First-principles data

Formula	Symmetry	Case	Functional	Result	measured
Sr<sub>8</sub>Ge<sub>3</sub>N<sub>4</sub>	Cc	-	hybrid DFT (HSE06)	theoretical E<sub>g</sub> 0.82 eV	-
Sr6Zn2Bi	Immm	-	DFT (r2SCAN)	Zn 3d orbital occupancy per atom 10; DOS-weighted average of E − E<sub>F</sub> over occupied Zn 3d states -7.24 eV; Bi 6s orbital occupancy per atom 1.9; DOS-weighted average of E − E<sub>F</sub> over occupied Bi 6s states -10.79 eV; Bi 6p orbital occupancy per atom 4.9; DOS-weighted average of E − E<sub>F</sub> over occupied Bi 6p states -2.26 eV	-
L10 FePt	P4/mmm	+2% uniaxial strain along [100]	r²SCAN+rVV10	magnetic moment per atom 1.79 μ_B/atom	unstrained FePt (P4/mmm): net moment = 1.7 μB/atom
LiLaSe₂	P3̄m1, No. 164	-	DFT (PBEsol)	lowest ω<sub>opt</sub>(Γ) (< 0 if imaginary) 73.25 cm^-1; one-third of the trace of the high-frequency dielectric tensor 7.053; zero-frequency electronic refractive index (directional average) 2.656	-
BC8 Ge	-	-	DFT (r2SCAN)	E<sub>form</sub> 0.17 eV atom⁻¹	-
MoO<sub>2</sub>Br<sub>2</sub>	Cc	-	r²SCAN+rVV10 and r²SCAN	wavenumber of the most intense Raman band 226 cm^-1; percentage contribution of the strongest mode to the total integrated Raman intensity 21; Raman efficiency (strongest line) 5000 ×10⁻⁹ per cm per sr; Raman efficiency summed over all modes 24000 ×10⁻⁹ per cm per sr; average ion-clamped dielectric constant 5.32	-
ML MoS<sub>2</sub> on a Rh(110) electrode	-	-	r²SCAN+rVV10	unrelaxed work of separation W<sub>sep</sub> 1.99 J m⁻²; equilibrium interlayer distance d<sub>eq</sub> 2.12 Å; work function Φ of the contact 4.48 eV	-
hexagonal FeGe	-	-	BLYP	cell volume per atom 15.2 Å3/atom	FeGe (P213): volume = 12.89 Å³/atom (diffraction)